First-principles data

crystal  symmetry  case  theory  remark  result  experiment
vacancy-ordered double perovskite Rb2PdBr6  Fm-3m  (110) surface, 14.6 Å film  LDA  doubtful: it includes the strain energy of another functional's geometry  specific surface energy 0.15 J/m2  -
K2Pb(OH)6  R-3  at 300 K  r2SCAN  -  κ_lat (a axis) 1.8 W/m·K; LTC along the b-axis 1.8 W/m·K; κ_L along c 2.3 W/m·K  -
triclinic Bi2Ba3O6  No. 2  -  HSE06  -  ε_∞ 3.83; index of refraction 1.96; optical birefringence 0.066; normal-incidence reflectance below the band gap 0.105; electronic polarisability 26.8 Å³ per formula unit  -
tetragonal Ga4GeSb2Se  No. 121  -  r2SCAN  -  a-axis length 5.948 angstrom; unit-cell edge length c 11.91 angstrom; ρ 5.312 g/cm³; mean distance to the closest neighbouring atom 2.517 angstrom  -
TbTe (100)/K2MgH4 (001)  -  -  r2SCAN+rVV10  this method failed a lab check: work of separation  work of separation per unit area 0.36 J/m2  -
orthorhombic IrSrB  No. 64  -  r2SCAN  -  N(E_F) 0.27 per eV per atom  -
tetragonal Co2BaGe2  No. 139  -  r2SCAN  -  phonon contribution to the Helmholtz free energy (T = 50 K) 29 meV/atom; phonon contribution to the Helmholtz free energy (T = 100 K) 25 meV/atom; phonon contribution to the Helmholtz free energy (T = 200 K) 5 meV/atom; phonon contribution to the Helmholtz free energy (T = 298 K) -27 meV/atom; phonon contribution to the Helmholtz free energy (T = 600 K) -166 meV/atom; phonon contribution to the Helmholtz free energy (T = 1000 K) -410 meV/atom  -
Cd3Be2S4Se  R3m  -  MACE-MPA-0 (machine-learned potential)  -  bulk modulus B_0 59 GPa  -
orthorhombic HfGe2  No. 70  -  r2SCAN  -  magnetic moment per atom 0.00 μB per atom  -
trigonal U2O3  No. 164  -  r2SCAN+U  -  ΔH_f -3.16 eV atom⁻¹  -
trigonal MgO  No. 156  -  r2SCAN  -  mean atomic volume 11.9 Å^3/atom  MgO (Fm-3m): volume = 9.34 Å³/atom (296 K, diffraction)
monoclinic VSbP2O8  No. 11  -  r2SCAN+U  -  minimum phosphorus–oxygen bond distance d_min 1.49 angstrom; minimum vanadium–oxygen bond distance d_min 1.95 angstrom; minimum antimony–oxygen bond distance d_min 2.01 angstrom  -
Pnnm FeSe2(010) on Pnma Ca2Ge(100)  -  -  r2SCAN+rVV10  -  work of separation per unit area 1.98 J/m2; closest atomic contact across the interface 2.58 angstrom; interface dipole 3.17 eV  -
rhombohedral SmKSe2  No. 166  -  r2SCAN+rVV10  -  ΔH_f -2.05 eV atom⁻¹  -
Sr4Ta2O9  P-3c1  -  an estimate of Ce³⁺'s light (PBEsol ΔSCF and a learned potential's force constants)  -  estimated ΔE_Stokes(Ce³⁺) 0.48 eV; estimated FWHM of each of the two Ce³⁺ emission bands at 300 K 285 meV  -
Rh2Pd2SbAs  P4mm  +2% uniaxial strain along [110]  PBEsol+SOC  -  mean density of states in a window of roughly ±0.2 eV centred on E_F 0.164 states/eV per atom  -